* GaAlN2 [R3m], at 3 GPa: DFT-PBEsol (remark: without LO-TO splitting) top optical phonon 721 cm⁻¹
* yttrium aluminum nitride (YAlN2) [#156], at 1.5 GPa: PET-OMAD-S (machine-learned potential) (remark: without LO-TO splitting) top optical phonon 708 cm⁻¹
* Hg2SeTe [#160], at 1.5 GPa: DFT-PBEsol (remark: without LO-TO splitting) top optical phonon 169 cm⁻¹
* Ti-Ta-W compound TiTaW2 [#123]: PET-OMAD-S (machine-learned potential) (remark: without LO-TO splitting) top optical phonon 269 cm⁻¹
* cesium lutetium fluoride (Cs2LuF5) [#38]: DFT-r2SCAN (remark: without LO-TO splitting) top optical phonon 439 cm⁻¹
* K3NaO8S2 [#164]: DFT-r2SCAN (remark: without LO-TO splitting) top optical phonon 1208 cm⁻¹
* 2H-SiC [P63mc]: DFT-PBEsol (remark: without LO-TO splitting) top optical phonon 826 cm⁻¹ [measured: SiC (3-layer polytype, F-43m): highest zone-centre phonon = 795 cm⁻¹ (Raman)]
* Pb3Sb2Te6 [#10]: r²SCAN+rVV10 (remark: without LO-TO splitting) top optical phonon 147 cm⁻¹
* B2 RuZr: DFT-PBEsol (remark: without LO-TO splitting) top optical phonon 192 cm⁻¹
* Al3AsSb2 [#156], -1.5% uniaxial strain along [0001]: DFT-PBEsol (remark: without LO-TO splitting) top optical phonon 359 cm⁻¹
* Al2As2InN [#119], +2% biaxial strain in the (001) plane: DFT-PBEsol (remark: without LO-TO splitting) top optical phonon 414 cm⁻¹
* RuAl2 [Fddd]: PET-OMAD-S (machine-learned potential) (remark: without LO-TO splitting) top optical phonon 458 cm⁻¹
* VTaC2 [P-6m2]: PET-OMat-S (machine-learned potential) (remark: without LO-TO splitting) top optical phonon 723 cm⁻¹
* sodium thallium fluoride (NaTlF4) [#141]: DFT-r2SCAN (remark: without LO-TO splitting) top optical phonon 448 cm⁻¹
* SrWSe4 [I41/a]: DFT-PBE (remark: without LO-TO splitting) top optical phonon 306 cm⁻¹
* scandium gallium aluminum nitride (ScGaAl2N4) [#111], +3.6% biaxial strain in the (001) plane, other dimensions held: PW91 (remark: without LO-TO splitting) top optical phonon 642 cm⁻¹